DFT results

r2SCAN gives CeNiSi2 (space group No. 63) a mean atomic volume of 16.9 Å³/atom.
HSE06+D3 predicts that Cu(OH)Br (space group P21/c) has a mean atomic volume of 13.7 Å³/atom.
PBEsol gives Pt3Ni4Ge4 (space group No. 156) a mean atomic volume of 13.9 Å³/atom.
r2SCAN+rVV10 gives Bi2CrS4 (space group No. 11) a mean atomic volume of 22.7 Å³/atom.
r2SCAN predicts that Ba2NiO4 (space group I4/mmm) has a mean atomic volume of 14.6 Å³/atom.
r2SCAN+D3(BJ)-ATM gives Ga6NP5 (space group No. 25) a mean atomic volume of 18.4 Å³/atom.
PBEsol gives silicon carbide (SiC) (space group No. 136) (+1.6% biaxial strain in the (001) plane) a mean atomic volume of 11.1 Å³/atom. Experimentally, unstrained SiC (R3m) has a volume of 10.35 Å³/atom (diffraction).
r2SCAN gives Tl2HfBr2I4 (space group No. 12) a mean atomic volume of 38.6 Å³/atom.